DFT results

P42/mnm TiO2(100), distorted by relaxation, on Fm-3m TiC(100)
functional: r2SCAN+rVV10
remark: it rests on a soft mode; an idealized interface; this method failed its lab check
inverse interfacial capacitance density including ionic relaxation: 0.4 m²/F
additional equivalent oxide thickness (EOT) including ionic relaxation: 0.1 Å

Au6ZnCu2 (space group P-1)
functional: PET-MAD-S 1.6 (machine-learned potential)
remark: doubtful: the cell and its end members may not have kept one structure
alloy formation enthalpy from the C2/m parent compounds Au2Cu and Au2Zn: -10.52 meV per atom

YbAg (space group Pm-3m)
functional: r2SCAN
E_f: -0.34 eV/atom

SrZnCdGeSi (space group C2)
functional: AM05
near-Fermi-level density of states (DOS, window half-width ≈ 0.4 eV): 0.269 states/eV per atom

tetragonal double perovskite Sr2CdWO6 (space group I4/m)
functional: r2SCAN
remark: has imaginary modes; without LO-TO splitting
ω_max(Γ): 838 cm^-1
experiment: Sr2CdWO6 (P21/c): highest zone-centre phonon 824 cm⁻¹ (powder, Raman)

Cu(111) on NbB(010) (CrB structure)
functional: r2SCAN+rVV10
work of separation: 3.71 J/m2
work of adhesion Wad (at most 2γ_metal): 3.71 J/m2
contact angle: 0 °
interfacial spacing d: 2.24 Å

Hf2TiAgC (hafnium titanium silver carbide) (space group P4/mmm)
functional: r2SCAN
principal component of the electric field gradient at the hafnium site: -49.8 ×10²¹ V/m²
asymmetry parameter η of the Hf EFG tensor: 0.03
absolute value of eQV_zz/h at the hafnium nucleus: 4060 MHz
max. NQR freq. (Hf): 870 MHz
principal component of the electric field gradient at the titanium site: -13.2 ×10²¹ V/m²
asymmetry parameter η of the Ti EFG tensor: 0.00

W2O5I2 (space group C2/c)
functional: r2SCAN+D4
E_f: -1.78 eV/atom

MgIr2Si (magnesium iridium silicide) (space group P4/mmm)
functional: r2SCAN
ħω_p (intraband, unscreened): 5.94 eV
unscreened plasma energy (minimum over polarisation directions): 5.76 eV
αs (opaque sample): 42 %
luminous transmittance of a 10 nm thick film: 36 %
average interband ε₂ between 800 and 2500 nm: 21

Ta2O5 (tantalum oxide) (space group Pnma)
functional: HSE06
theoretical smallest valence-to-conduction band separation at the same k-point: 4.56 eV
theoretical band gap with SOC: 4.49 eV
experiment: Ta2O5 (Amm2): band gap 4.0 eV (powder, diffuse reflectance); Ta2O5 (phase not stated): band gap 4.0 eV

Ba6BiS2I3 (space group C2/m)
functional: r2SCAN+rVV10
theoretical band gap with SOC: 0.00 eV

ZnMnS2 (zinc manganese sulfide) (space group R3m)
functional: r2SCAN
conduction-band effective mass: 2.10 mₑ